Calculated properties

compound & space group & system & theory & remark & result & measured \\
\hline
Ca6RuO8 & Fm-3m & - & r2SCAN & - & mean local plus induced spin moment per Ru atom 1.98 μB & - \\
Ba$_2$PdO$_4$ & #139 & - & r2SCAN & - & resistivity–mean free path product along the worst axis 252 ×10⁻¹⁶ Ω m²; charge-current spin polarization P$_j$ 18 % & - \\
Ta2CuPdAl2 & C2/m & - & HISS & - & theoretical VBM–CBM gap 0.00 eV & - \\
Ag$_2$CoAl$_3$ & #156 & - & PBEsol+SOC & - & magnetization M 0.15 μB/atom & - \\
SnTe & Pnma & - & HSE06 & - & theoretical lowest direct bandgap 1.11 eV; theoretical E$_g$^SOC 0.62 eV & SnTe (phase not stated): band gap = 0.3 eV (4.2 K, direct, band order inverted at L); SnTe (rock salt, Fm-3m): band gap = 0.18 eV \\
WPt$_6$Ti$_5$ & #65 & using the WRu$_6$Ti$_5$ cell parameters & HSE06 & - & theoretical VBM–CBM gap 0.00 eV & - \\
ZrAgZn$_2$ & #123 & - & vdW-DF-cx & - & average DOS within approximately ±0.2 eV of the Fermi level 0.730 states/eV per atom & - \\
Hf$_2$ZrFeIr$_2$Al$_3$ & #8 & - & r2SCAN & - & E$_{form}$ -0.76 eV atom⁻¹ & - \\
LuNbB$_4$ & #191 & - & r2SCAN & - & principal component of the electric field gradient at the lutetium site 6.23 ×10²¹ V/m²; EFG asymmetry (Lu) 0.00; modulus of the lutetium nuclear quadrupole coupling e²Qq/h 525 MHz; highest zero-field quadrupole resonance frequency of the Lu nuclei 113 MHz; principal component of the electric field gradient at the niobium site 2.01 ×10²¹ V/m²; EFG asymmetry (Nb) 0.00 & - \\
LiBiHg$_4$S$_3$ & #215 & - & r2SCAN+rVV10 & - & D$_{calc}$ 7.65 g/cm3; decomposition energy ΔE$_d$ (compound minus competing phases) 350 meV/atom; cohesive energy 1.91 eV atom⁻¹ & - \\
Pt2As3 & R-3c & slab: large & RPBE & −0.15 eV on another face & DFT (RPBE) adsorption energy for H* 0.22 eV & - \\
C24H28N2 & P-1 & - & r2SCAN+rVV10 & - & cell volume per atom 8.3 Å^3/atom & - \\